Simulation summary

According to r²SCAN, Cd3Se2Te (P3m1) has a volume per atom of 31 Å3/atom.
At the r²SCAN+rVV10 level, PbSiC2 (Pmm2) (pressure: 0.5 GPa) shows an electronic DOS in a window of about ±0.2 eV centered on the Fermi energy of 0.304 states/eV per atom.
According to r²SCAN+rVV10, La5Sb4As (I4/mmm) has a principal EFG component V_zz at the As site of -2.90 ×10²¹ V/m², a (V_xx − V_yy)/V_zz at the As site of 0.00, an As quadrupolar coupling constant C_Q (absolute value) of 21.8 MHz and a highest nuclear quadrupole resonance frequency of arsenic of 10.9 MHz.
According to r²SCAN+rVV10, Sr2CuAs2 (strontium copper arsenide) (C2/m) has an E_f of -1.0 eV/atom.
At the r²SCAN+rVV10 level, HfRh3C (hafnium rhodium carbide) (Pm-3m) shows an E_f of -0.4 eV/atom.
According to r²SCAN+U, PbMn2F8 (I-42m) has an E_f of -2.7 eV/atom.
According to LDA, BeCu2I4 (beryllium copper iodide) (I-42m) has an electron effective mass of 0.24 m_0.
At the r²SCAN level, intermetallic CaAu2Zn2Ga (P-3m1) shows a principal EFG component V_zz at the Ca site of -0.54 ×10²¹ V/m², a (V_xx − V_yy)/V_zz at the Ca site of 0.00, a Ca quadrupolar coupling constant C_Q (absolute value) of 0.534 MHz, a highest nuclear quadrupole resonance frequency of calcium of 0.115 MHz, a principal EFG component V_zz at the Zn site of 6.25 ×10²¹ V/m² and a (V_xx − V_yy)/V_zz at the Zn site of 0.00.
At the r²SCAN level, henmilite Ca2Cu[B(OH)4]2(OH)4 (P-1) shows a B/G ratio of 1.67, a speed of sound (longitudinal) of 5.68 km s⁻¹, a transverse sound velocity of 3.28 km s⁻¹, an average acoustic velocity of 3.64 km s⁻¹, a Debye temperature θ_D of 537 K and a κ_ph,min of 1.7 W m⁻¹ K⁻¹.
At the r²SCAN level, intermetallic CrRuRh2 (I4/mmm) shows a net spin moment of 0.0 μB/atom.
At the WC level, YCu3Sb2 (yttrium copper antimonide) (P-3m1) shows a computed band gap of 0.0 eV.
According to PET-OMat-S+D3(BJ) (machine-learned potential), a sheet of W3MoS7Se (Pm) (1 layer) has a cleaving energy of 0.5 J/m².
According to r²SCAN, Li3NbO4 (lithium niobium oxide) (I4/mmm) (-0.75% (110) biaxial strain) has a lowest zone-centre optic mode frequency (negative when imaginary) of -130.1 cm^-1, a one-third of the trace of the high-frequency dielectric tensor of 4.526 and a polarization-averaged long-wavelength refractive index of 2.127.
At the r²SCAN level, a (110) slab of intermetallic CoIr4 (I4/m) (terminated by Ir over Ir and Ir) shows an E_vac − E_F of 5.0 eV.
At the r²SCAN+rVV10 level, F-43m ZrCoBi(110) on F-43m AlSb(110) shows an interface separation energy of 2.10 J/m², a shortest nearest-neighbor distance across the interface of 2.55 Å and an interface dipole Δ of -0.195 eV.
According to r²SCAN+U, Tl2VF6 (thallium vanadium fluoride) (C2/m) has a magnetic moment on the vanadium atom of 0.78 μB.
At the MACE-MPA-0 (machine-learned potential) level, intermetallic ScPtGa (P63/mmc) shows a volume per atom of 17 Å3/atom.
At the r²SCAN level, Cr2CoP3 (chromium cobalt phosphide) (Pm) shows an E_f of -0.5 eV/atom.
At the r²SCAN+rVV10 level, In5Bi3 (I4/mcm) (remark: without LO-TO splitting) shows a maximum zone-center phonon frequency (no LO-TO splitting) of 105 cm^-1.
At the r²SCAN+U level, AgCoF5 (silver cobalt fluoride) (C2/m) shows a density of states effective mass for electrons of 7.7 m_0, an effective DOS N_c (T = 300 K) of 5.3e+20 per cm³, a spacing of the two lowest conduction bands in the spin channel of the CBM of 0.71 eV, an effective hole mass of 2.3 m_0, a hole density-of-states effective mass of 3.6 m_0 and an effective density of states in the valence band at 300 K of 1.7e+20 per cm³.
According to r²SCAN+U, BaZnMnF7 (barium zinc manganese fluoride) (P21/c) has an energy above the convex hull of 7 meV atom⁻¹ and a volumetric mass density of 4.89 g/cm3.
At the r²SCAN level, intermetallic CrIr3 (P63/mmc) shows a worst-axis ρ_0λ of 8.47 ×10⁻¹⁶ Ω m² and a charge-current spin polarization P_j of 40 %.
At the r²SCAN+rVV10 level, AuZn(110) (Pm-3m) deposited on ScB12(110) (Fm-3m) shows an interface separation energy of 2.62 J/m², a shortest nearest-neighbor distance across the interface of 2.20 Å and a contact potential across the interface of 1.03 eV.
At the HISS level, intermetallic Ag10InSn (C2/m) shows a volume per atom of 18 Å3/atom.
Experimentally, Zn3As2 (P42/nmc) has a volume of 20.33 Å³/atom (diffraction). At the PET-MAD (a learned potential that was trained on r²SCAN), at its own relaxed structure and not DFT's level, Zn3As2 (zinc arsenide) (P42/nmc) shows a volume per atom of 20 Å3/atom.
According to r²SCAN, PaFeSi2 (protactinium iron silicide) (Pnma) has a Fermi-level DOS projected onto Pa 6d orbitals (per eV per Pa atom) of 0.34, a Fermi-level DOS projected onto Pa 5f orbitals (per eV per Pa atom) of 1.26, a Fermi-level DOS projected onto Fe 3d orbitals (per eV per Fe atom) of 0.72 and a Fermi-level DOS projected onto Si 3p orbitals (per eV per Si atom) of 0.15.
According to r²SCAN, Pr3Th4N7 (praseodymium thorium nitride) (R3) has a bulk modulus B of 164 GPa.
According to r²SCAN + SOC, PtGa8O8 (Fm-3m) has a valence-band split-off energy of 0.46 eV, a valence-band spin-splitting energy of 0.00 meV, a valence-band spin-splitting strength α_v of 0.00 eV Å, a spin splitting Δ_CB of 0.00 meV and a spin-splitting parameter α of the conduction band of 0.00 eV Å.
According to HSE06, a (100) slab of Zn2VO(PO4)2 (I4cm) (terminated by a half layer of VO over O, from the bulk band edges) has a CBM depth below vacuum of 3.5 eV.
According to r²SCAN, intermetallic Mo3Mn8Ru (P3m1) has a volumetric mass density of 8.68 g/cm3.
According to r²SCAN+rVV10, Sr4GeS5 (I4) has an E_f of -2.0 eV/atom.
At the r²SCAN level, GaHfBO5 (P21/c) shows a computed band gap of 5.4 eV.